{"compound": "NaTaO3/Ba0.5Sr0.5TiO3 on Ba0.5Sr0.5TiO3(001)", "method": "a dielectric-dependent hybrid + SOC", "band offset VBM(NaTaO3) − VBM(Ba0.5Sr0.5TiO3) [eV]": -0.515, "computed band gap Eg of NaTaO3 [eV]": 4.22, "computed band gap Eg of Ba0.5Sr0.5TiO3 [eV]": 3.29}
{"compound": "Au2 Ga4 Sr3", "space_group": "C2/m", "method": "r2SCAN", "imaginary dielectric function ε2 (interband only) at 0.5 eV": 63, "imaginary dielectric function ε2 (interband only) at 0.75 eV": 32, "imaginary dielectric function ε2 (interband only) at 1 eV": 25, "imaginary dielectric function ε2 (interband only) at 1.25 eV": 17, "imaginary dielectric function ε2 (interband only) at 1.5 eV": 21, "imaginary dielectric function ε2 (interband only) at 2 eV": 12}
{"compound": "Ba1 Be1 Ca1 Sb2", "space_group": "Cmc21", "system": "biaxial ε∥ = -1.6%, (100) plane", "method": "r2SCAN", "longest Sb–neighbour distance in the first coordination sphere [Å]": 2.681, "(100) out-of-plane strain [%]": 1.107}
{"compound": "Ca3PdZn2", "space_group": "Pnma", "method": "r2SCAN", "electronic DOS at the Fermi energy [per eV per atom]": 0.64}
{"compound": "lanthanum substitution for titanium at the TiSi(101)/Si(001) interface", "system": "1.69×10¹⁴ atoms/cm²", "method": "HSE06", "remark": "another sort of site lies lower; an idealized interface; the same calculation in r2SCAN failed its lab check", "ΔE_seg (TiSi bulk → interface) [eV]": -1.37, "electron Schottky barrier height shift, doped minus undoped [eV]": -0.13}
{"compound": "Nb1 W1 Zr1", "space_group": "Imma", "method": "r2SCAN", "bulk elastic modulus [GPa]": 181}
{"compound": "Sr3MgSi2O8", "space_group": "C2/c", "method": "r2SCAN", "vibrational free energy F_vib at T = 50 K [meV atom⁻¹]": 73, "vibrational free energy F_vib at T = 100 K [meV atom⁻¹]": 72, "vibrational free energy F_vib at T = 200 K [meV atom⁻¹]": 62, "vibrational free energy F_vib at T = 298 K [meV atom⁻¹]": 44, "vibrational free energy F_vib at T = 600 K [meV atom⁻¹]": -43, "vibrational free energy F_vib at T = 1000 K [meV atom⁻¹]": -213}
{"compound": "scheelite-type ScVO4", "space_group": "I41/a", "method": "r2SCAN", "cell volume per atom [Å3/atom]": 10.4, "lab value": "ScVO4 (I41/amd): volume 11.79 Å³/atom (296 K, diffraction)"}
{"compound": "Ga2 O7 Si2", "space_group": "P-1", "system": "temperature: 300", "method": "Boltzmann equation in r²SCAN", "r2SCAN direction-averaged lattice thermal conductivity κL at 300 K [W/(m·K)]": 14.1, "lowest directional κL at 300 K (r2SCAN, phonon BTE) [W/(m·K)]": 11.00, "ratio of largest to smallest principal lattice thermal conductivity at 300 K from the phonon Boltzmann equation at the r²SCAN level": 1.50, "mean relative phonon linewidth at 300 K (BTE, r2SCAN) [%]": 1.50, "r2SCAN BTE coherent share of κ_lat at 300 K [%]": 2.00}
{"compound": "Hf2 N2 S1", "space_group": "P-3m1", "system": "free carriers (electrons)", "method": "HSE06 + SOC", "thermopower S with 1e+18 carriers/cm³ at 600 K [μV/K]": -539, "thermopower S with 1e+19 carriers/cm³ at 600 K [μV/K]": -343, "thermopower S with 1e+20 carriers/cm³ at 600 K [μV/K]": -160, "thermopower S with 1e+21 carriers/cm³ at 600 K [μV/K]": -46}
{"compound": "Eu(ClO4)3", "space_group": "P63/m", "method": "r2SCAN", "electron effective mass me* along the c direction [mₑ]": 5.7}
{"compound": "As2 Cs2 S6 Sn1", "space_group": "P-3m1", "method": "r²SCAN+rVV10", "shortest As–S bond length [Å]": 2.25, "shortest Sn–S bond length [Å]": 2.58, "shortest Cs–As bond length [Å]": 3.60}
{"compound": "6R-CaGe2", "space_group": "R-3m", "method": "r²SCAN+rVV10", "heat of formation [eV per atom]": -0.57}
{"compound": "Nb4 O12 V1", "space_group": "P1", "method": "r²SCAN+U", "heat of formation [eV per atom]": -2.85}
{"compound": "Sc1 Zn3", "space_group": "Pnma", "method": "r2SCAN", "heat of formation [eV per atom]": -0.36}
{"compound": "Ba4RhSbO8", "space_group": "Cmmm", "system": "N on O's site, site 8o at 0.25 0 0.26", "method": "r²SCAN with HSE06 band edges", "emission linewidth at 300 K for hole capture by the -1 charge state [eV]": 0.47}